smithsonite (ZnCO3) in R-3c, #167, native Zn interstitial, at the allowed chemical potentials that minimize its formation energy by r2SCAN with HSE06 band edges (remark: further charges may be stable) → midgap formation energy 4.05 eV
Ni3RhGa4 intermetallic in P4/mmm, #123, (110) surface, spin-paired calculation by r²SCAN → surface formation energy 1.21 J m⁻²
CaBiOsO6 in P-31c, 189Os Mössbauer spectrum by r²SCAN → Os isomer shift relative to a ¹⁸⁹Ir source -1.38 mm/s
ZnMo2O7 in P21, O vacancy, site 2a at 0.25 0.79 0.41, in the growth that favours it most by r2SCAN with HSE06 band edges (remark: From another starting structure this defect rearranged the whole cell, so a lower form exists, its energies are upper limits, and its levels may be wrong) → formation energy at the VBM for charge state +2 -3.47 eV, formation energy at the VBM for charge state +1 -0.61 eV, formation energy at the VBM for charge state 0 2.88 eV
CoMnPa2O8 (cobalt manganese protactinium oxide) in I-4, #82 by r2SCAN+U shifted to the HSE06 gap → n(0) 2.35, ion-clamped dielectric constant 5.52, refractive index at a wavelength of 589 nm 2.51, long-wavelength birefringence 0.065, Δn at 589 nm 0.053, absorption threshold for vertical transitions at α = 1 μm⁻¹ 2.47 eV
AlN (aluminum nitride), pair made of Zr substituting for Al and Mg substituting for Al by HSE06 → total spin moment for q = +1 1 μ_B, total spin moment for q = 0 0 μ_B, total spin moment for q = -1 1 μ_B
Ca2BiO6As in Cmc21, #36, vacant Ca site, at the allowed chemical potentials that minimize its formation energy by r2SCAN with HSE06 band edges → formation energy at the VBM for charge state +2 2.31 eV, formation energy at the VBM for charge state +1 2.87 eV, formation energy at the VBM for charge state -1 4.21 eV, formation energy at the VBM for charge state -2 5.64 eV
tetragonal Pb2CsBr5 in I4/mcm, #140, geometry optimized at the r²SCAN+rVV10 level by an optimally tuned hybrid with spin-orbit coupling → calculated E_gap 4.14 eV [expt.: optical gap = 3.8 eV (powder, diffuse reflectance onset)]
MgSc2SnO6 (magnesium scandium tin oxide) in R3, #146 by r²SCAN → elastic constant C15 -1.8 GPa
Pd5Pt4Ag in P4/mmm by r²SCAN → volume per atom 15.3 Å^3/atom
Dy2Ru3Ga9 intermetallic in Cmcm, #63, 99Ru Mössbauer spectroscopy by r²SCAN → average isomer shift relative to Ru metal -0.44 mm/s
BaScOsO6 (barium scandium osmium oxide) in P312, #149 by HSE06 → largest magnitude of the magnetisation integrated over one Os-centred atomic sphere 0.44 μ_B
PdAu intermetallic in C2/m, #12 by r²SCAN → reflectance at a wavelength of 450 nm 53 %, reflectance at a wavelength of 550 nm 58 %, reflectance at a wavelength of 633 nm 62 %, reflectance at a wavelength of 650 nm 63 %
Zr4HfSe5Te5 in P3m1, #156, uniaxial strain ε = -1.5% along [1-100] by r2SCAN+rVV10 → volume per atom 28.1 Å^3/atom
MoPt2-type Pt2W by r²SCAN → energy below which phonons contribute half of the electrical resistivity at 77 K 13 meV
Rh4Fe in I4/m by GGA-PBEsol (remark: not the ground state) → heat of formation -0.01 eV atom⁻¹
KBaVO4 (potassium barium vanadium oxide) in Pnma, #62 by r²SCAN → convex hull distance ΔE_hull 0.0 meV/atom, cohesive energy 5.58 eV atom⁻¹, crystallographic density Dx 4.07 g/cm³
V5Mn6Ge in Cmmm, (010) surface, 18.1 Å film by r²SCAN (remark: doubtful) → magnetic moment 0.50 μ_B/atom
SrPtP (strontium platinum phosphide) in P213, #198 by r²SCAN → average Bader volume of Sr 18.7 Å³, average Bader volume of Pt 26.6 Å³, average Bader volume of P 20.1 Å³
Ni4Ru2WNbSi10 in C2, #5 by MACE-MPA-0 (machine-learned potential) → heat of formation -0.29 eV atom⁻¹
Co3C (cobalt carbide) in R-3c, #167 by GGA-PBEsol → heat of formation 0.07 eV atom⁻¹ [expt.: Co3C (Pnma): formation enthalpy = 3.95 kcal/mol (298 K)]
Sc4Te5S in C2/m, #12 by r2SCAN+rVV10 → bulk modulus 43 GPa
hexagonal MoSe2 (0001) grown on cubic Ba2MgWO6 (111) by r2SCAN+rVV10 with HSE06 band edges → Ev(MoSe2) - Ev(Ba2MgWO6) -0.0498 eV, Ec(MoSe2) - Ec(Ba2MgWO6) -2.94 eV
film of tetragonal ThOS (001) on cubic PtAs2 (100) by r2SCAN+rVV10 → d_min (film–substrate) 2.34 Å
IrxRh1−xO2 (x = 0.5) in P42/mnm, #136, chemically disordered alloy by r²SCAN → enthalpy of mixing -17.9 meV/atom, interaction parameter Ω -0.215 eV per shared site, net spin magnetization 0.03 μ_B/atom, crystallographic density Dx 9.47 g/cm³, relative excess volume V^E/V_Vegard -0.1 %
Hg2P2Se6 in C2/c, #15, S substituting for Se, Wyckoff position 8f (0.12, 0.42, 0.12), at the chemical potential limit most favorable to the defect by r2SCAN+rVV10 with HSE06 band edges → midgap formation energy 0.06 eV
Y3Zn2N4 (yttrium zinc nitride) in R-3m, #166 by r²SCAN → volume per atom 13.3 Å^3/atom
KOsCl6 (potassium osmium chloride) in R-3, #148 by r2SCAN+rVV10 → TN 107 K, MFA critical temperature Tc 150 K, paramagnetic Curie temperature θp -164 K, spin-wave bandwidth 26 meV, spin-wave velocity along the fastest direction 15 km s⁻¹, lowest spin-wave speed c_min 10 km s⁻¹
Rb3LiPtO4 (rubidium lithium platinum oxide) in C2/c, #15 by r2SCAN shifted to the HSE06 gap → calculated absorption onset relative to the band gap 0.01 eV, direct absorption coefficient at 589 nm 0.030 per μm, ideal solar conversion efficiency of a 0.5 micron thick PV cell without phonon-assisted absorption 23.7 %
Mg2Nb2Sc intermetallic in I4/mmm, #139, using the Mg2Hf2Sc cell parameters by r²SCAN → bulk modulus 52 GPa
film of trigonal Hf2N2S (0001) on rhombohedral MoS2 (0001) by r2SCAN+rVV10 → ideal work of separation (W_sep) 0.37 J m⁻², d_min (film–substrate) 3.06 Å, interface dipole 0.09 eV
Tl2PbTcBr8 in P2/m by r2SCAN+rVV10 → mh* at 17° from [101] 0.73 m_e, hole effective mass along the b axis 0.98 m_e, mh* (21° from a*) 4.8 m_e